Computed values

crystal & space group & functional & result & lab value \\
\hline
BaSO4 & Pnma & r²SCAN & electric field gradient V_zz at Ba -6.26 ×10²¹ V/m²; EFG asymmetry parameter η at the Ba site 0.94; modulus of the barium nuclear quadrupole coupling e²Qq/h 35.7 MHz; highest NQR transition frequency for Ba 20.3 MHz; electric field gradient V_zz at S -0.83 ×10²¹ V/m²; EFG asymmetry parameter η at the S site 0.79 & field gradient asymmetry = 0.68 (for S, by solid-state NMR) \\
C8H10FNO4 & C2 & r2SCAN+rVV10 & electric field gradient V_zz at N 2.68 ×10²¹ V/m²; EFG asymmetry parameter η at the N site 0.48; modulus of the nitrogen nuclear quadrupole coupling e²Qq/h 1.33 MHz; highest NQR transition frequency for N 1.15 MHz; electric field gradient V_zz at F 27.6 ×10²¹ V/m²; EFG asymmetry parameter η at the F site 0.01 & - \\
YFeBC & P4/nmm & r²SCAN & electric field gradient V_zz at Y 2.46 ×10²¹ V/m²; EFG asymmetry parameter η at the Y site 0.00; electric field gradient V_zz at Fe 2.87 ×10²¹ V/m²; EFG asymmetry parameter η at the Fe site 0.00; electric field gradient V_zz at B -2.13 ×10²¹ V/m²; EFG asymmetry parameter η at the B site 0.00 & - \\
PdAu2In2 & R-3m & r²SCAN & electric field gradient V_zz at Pd -2.71 ×10²¹ V/m²; EFG asymmetry parameter η at the Pd site 0.00; modulus of the palladium nuclear quadrupole coupling e²Qq/h 43.2 MHz; highest NQR transition frequency for Pd 13.0 MHz; electric field gradient V_zz at In 7.31 ×10²¹ V/m²; EFG asymmetry parameter η at the In site 0.00 & - \\
CrSnAsO6 & P4_2nm & r2SCAN+U & electric field gradient V_zz at Cr 1.07 ×10²¹ V/m²; EFG asymmetry parameter η at the Cr site 0.27; modulus of the chromium nuclear quadrupole coupling e²Qq/h 3.87 MHz; highest NQR transition frequency for Cr 1.96 MHz; electric field gradient V_zz at Sn -4.63 ×10²¹ V/m²; EFG asymmetry parameter η at the Sn site 0.71 & - \\
MgGa2V3O8 & C2/m & r2SCAN+U & electric field gradient V_zz at Mg -0.36 ×10²¹ V/m²; modulus of the magnesium nuclear quadrupole coupling e²Qq/h 1.71 MHz; highest NQR transition frequency for Mg 0.513 MHz; EFG asymmetry parameter η at the Ga site 0.96 & - \\
AgMgCrCl6 & P-31c & r2SCAN+U & electric field gradient V_zz at Cr 0.015 ×10²¹ V/m²; EFG asymmetry parameter η at the Cr site 0.00; modulus of the chromium nuclear quadrupole coupling e²Qq/h 0.053 MHz; highest NQR transition frequency for Cr 0.027 MHz; electric field gradient V_zz at Cl 11.0 ×10²¹ V/m²; EFG asymmetry parameter η at the Cl site 1 & - \\
YRh4Ga2 & Pnma & r²SCAN & electric field gradient V_zz at Y 2.68 ×10²¹ V/m²; EFG asymmetry parameter η at the Y site 0.10 & - \\
KReBr6 & C2/c & r2SCAN+rVV10 & electric field gradient V_zz at K 0.18 ×10²¹ V/m²; EFG asymmetry parameter η at the K site 0.26; modulus of the potassium nuclear quadrupole coupling e²Qq/h 0.268 MHz; highest NQR transition frequency for K 0.135 MHz; electric field gradient V_zz at Re -7.46 ×10²¹ V/m²; EFG asymmetry parameter η at the Re site 0.57 & - \\
TaMn2B4 & Immm & r²SCAN & electric field gradient V_zz at Ta -9.33 ×10²¹ V/m²; EFG asymmetry parameter η at the Ta site 0.61; modulus of the tantalum nuclear quadrupole coupling e²Qq/h 715 MHz; highest NQR transition frequency for Ta 147 MHz; electric field gradient V_zz at Mn -2.66 ×10²¹ V/m²; EFG asymmetry parameter η at the Mn site 0.53 & - \\
SrCaSe2 & R-3m & r2SCAN+rVV10 & electric field gradient V_zz at Sr -0.74 ×10²¹ V/m²; EFG asymmetry parameter η at the Sr site 0.00; modulus of the strontium nuclear quadrupole coupling e²Qq/h 5.42 MHz; highest NQR transition frequency for Sr 0.904 MHz; electric field gradient V_zz at Ca 0.27 ×10²¹ V/m²; EFG asymmetry parameter η at the Ca site 0.00 & - \\
YbCoH3 & Pm-3m & r²SCAN & electric field gradient V_zz at Yb 0.00 ×10²¹ V/m²; electric field gradient V_zz at Co 0.00 ×10²¹ V/m²; electric field gradient V_zz at H 0.68 ×10²¹ V/m²; EFG asymmetry parameter η at the H site 0.00; modulus of the hydrogen nuclear quadrupole coupling e²Qq/h 0.047 MHz; highest NQR transition frequency for H 0.035 MHz & - \\
Ca6RuSb2 & P-62m & r2SCAN+rVV10 & electric field gradient V_zz at Ru 7.92 ×10²¹ V/m²; EFG asymmetry parameter η at the Ru site 0.00; modulus of the ruthenium nuclear quadrupole coupling e²Qq/h 88.1 MHz; highest NQR transition frequency for Ru 26.4 MHz; electric field gradient V_zz at Sb -2.80 ×10²¹ V/m²; EFG asymmetry parameter η at the Sb site 0.00 & - \\
LaCoP & I4_1md & r²SCAN & electric field gradient V_zz at La 2.77 ×10²¹ V/m²; EFG asymmetry parameter η at the La site 0.62; modulus of the lanthanum nuclear quadrupole coupling e²Qq/h 13.8 MHz; highest NQR transition frequency for La 2.83 MHz; electric field gradient V_zz at Co 6.22 ×10²¹ V/m²; EFG asymmetry parameter η at the Co site 0.65 & - \\
Ag2Mg(SeO3)2 & C2/m & r²SCAN & electric field gradient V_zz at Se -32.9 ×10²¹ V/m²; EFG asymmetry parameter η at the Se site 0.09 & - \\
MnPa2MoO8 & I-4m2 & r2SCAN+U & electric field gradient V_zz at Mn -0.82 ×10²¹ V/m²; EFG asymmetry parameter η at the Mn site 0.00; modulus of the manganese nuclear quadrupole coupling e²Qq/h 6.55 MHz; highest NQR transition frequency for Mn 1.97 MHz; electric field gradient V_zz at Mo -0.71 ×10²¹ V/m²; EFG asymmetry parameter η at the Mo site 0.00 & - \\
Ba2Pt6BP & R-3m & r²SCAN & electric field gradient V_zz at Ba -6.73 ×10²¹ V/m²; EFG asymmetry parameter η at the Ba site 0.00; modulus of the barium nuclear quadrupole coupling e²Qq/h 38.4 MHz; highest NQR transition frequency for Ba 19.2 MHz; electric field gradient V_zz at B 0.71 ×10²¹ V/m²; EFG asymmetry parameter η at the B site 0.00 & - \\
C4H6Mn2O6 & P2_1/c & r2SCAN+U+rVV10 & electric field gradient V_zz at Mn -3.30 ×10²¹ V/m²; EFG asymmetry parameter η at the Mn site 0.41; modulus of the manganese nuclear quadrupole coupling e²Qq/h 26.3 MHz; highest NQR transition frequency for Mn 7.66 MHz & - \\
Y2PtGa & P4/mmm & r²SCAN & electric field gradient V_zz at Y 0.80 ×10²¹ V/m²; EFG asymmetry parameter η at the Y site 0.00; electric field gradient V_zz at Ga 0.85 ×10²¹ V/m²; EFG asymmetry parameter η at the Ga site 0.00; modulus of the gallium nuclear quadrupole coupling e²Qq/h 3.51 MHz; highest NQR transition frequency for Ga 1.75 MHz & - \\
ZnAu2F8 & C2/m & r2SCAN+rVV10 & electric field gradient V_zz at Zn -4.44 ×10²¹ V/m²; EFG asymmetry parameter η at the Zn site 0.72; modulus of the zinc nuclear quadrupole coupling e²Qq/h 13.1 MHz; highest NQR transition frequency for Zn 3.63 MHz & - \\
Mg10ZnIn6 & P-31m & r²SCAN & electric field gradient V_zz at Zn -1.47 ×10²¹ V/m²; EFG asymmetry parameter η at the Zn site 0.00; modulus of the zinc nuclear quadrupole coupling e²Qq/h 4.34 MHz; highest NQR transition frequency for Zn 1.30 MHz; electric field gradient V_zz at In 8.01 ×10²¹ V/m²; EFG asymmetry parameter η at the In site 0.90 & - \\
RbCeNiS3 & Cmcm & r2SCAN+rVV10 & electric field gradient V_zz at Rb 1.89 ×10²¹ V/m²; EFG asymmetry parameter η at the Rb site 0.79; modulus of the rubidium nuclear quadrupole coupling e²Qq/h 6.11 MHz; highest NQR transition frequency for Rb 3.36 MHz; electric field gradient V_zz at Ni -14.4 ×10²¹ V/m²; EFG asymmetry parameter η at the Ni site 0.83 & - \\
CrPtB & Cmcm & r²SCAN & electric field gradient V_zz at Cr 0.54 ×10²¹ V/m²; EFG asymmetry parameter η at the Cr site 0.27; modulus of the chromium nuclear quadrupole coupling e²Qq/h 1.97 MHz; highest NQR transition frequency for Cr 0.999 MHz; EFG asymmetry parameter η at the B site 0.49 & - \\
LaSc2NiIr2Sn3 & Amm2 & r²SCAN & electric field gradient V_zz at La -4.85 ×10²¹ V/m²; modulus of the lanthanum nuclear quadrupole coupling e²Qq/h 24.1 MHz; highest NQR transition frequency for La 4.95 MHz; electric field gradient V_zz at Sc 3.20 ×10²¹ V/m²; EFG asymmetry parameter η at the Sc site 0.05 & - \\
BaAu2Ga5 & C2/m & r²SCAN & electric field gradient V_zz at Ba 6.57 ×10²¹ V/m²; EFG asymmetry parameter η at the Ba site 0.47; modulus of the barium nuclear quadrupole coupling e²Qq/h 37.5 MHz; highest NQR transition frequency for Ba 19.4 MHz & - \\
Ca3PtGa3Si2 & P-62m & r²SCAN & electric field gradient V_zz at Ca -0.72 ×10²¹ V/m²; EFG asymmetry parameter η at the Ca site 0.58; modulus of the calcium nuclear quadrupole coupling e²Qq/h 0.712 MHz; highest NQR transition frequency for Ca 0.147 MHz; electric field gradient V_zz at Ga -6.05 ×10²¹ V/m²; EFG asymmetry parameter η at the Ga site 0.25 & - \\
CaCoO3 & P2_1/m & r2SCAN+U & electric field gradient V_zz at Ca 2.58 ×10²¹ V/m²; EFG asymmetry parameter η at the Ca site 0.53; modulus of the calcium nuclear quadrupole coupling e²Qq/h 2.55 MHz; highest NQR transition frequency for Ca 0.530 MHz; electric field gradient V_zz at Co -13.2 ×10²¹ V/m²; EFG asymmetry parameter η at the Co site 0.20 & - \\
K2NpHfO6 & Fm-3m & r2SCAN+U & electric field gradient V_zz at K 0.00 ×10²¹ V/m²; electric field gradient V_zz at Np 0.00 ×10²¹ V/m²; electric field gradient V_zz at Hf 0.00 ×10²¹ V/m²; electric field gradient V_zz at O 3.08 ×10²¹ V/m²; EFG asymmetry parameter η at the O site 0.00; modulus of the oxygen nuclear quadrupole coupling e²Qq/h 1.91 MHz & - \\
Ba4BiBr3 & Cmmm & r2SCAN+rVV10 & electric field gradient V_zz at Bi -9.59 ×10²¹ V/m²; EFG asymmetry parameter η at the Bi site 0.15; modulus of the bismuth nuclear quadrupole coupling e²Qq/h 97.9 MHz; highest NQR transition frequency for Bi 16.3 MHz & - \\
RbAgYCl5 & C2/c & r2SCAN+rVV10 & electric field gradient V_zz at Rb -3.65 ×10²¹ V/m²; EFG asymmetry parameter η at the Rb site 0.76; modulus of the rubidium nuclear quadrupole coupling e²Qq/h 11.8 MHz; highest NQR transition frequency for Rb 6.44 MHz; electric field gradient V_zz at Ag 4.74 ×10²¹ V/m²; EFG asymmetry parameter η at the Ag site 0.76 & - \\
Fr2CdTe2 & Ibam & r2SCAN+rVV10 & electric field gradient V_zz at Fr -7.86 ×10²¹ V/m²; EFG asymmetry parameter η at the Fr site 0.99; electric field gradient V_zz at Cd -1.91 ×10²¹ V/m²; EFG asymmetry parameter η at the Cd site 0.78; electric field gradient V_zz at Te -22.3 ×10²¹ V/m²; EFG asymmetry parameter η at the Te site 0.08 & - \\
Nd3Mn4Sn4 & Immm & r²SCAN & electric field gradient V_zz at Mn -2.91 ×10²¹ V/m²; EFG asymmetry parameter η at the Mn site 0.36; modulus of the manganese nuclear quadrupole coupling e²Qq/h 23.2 MHz; highest NQR transition frequency for Mn 6.79 MHz & - \\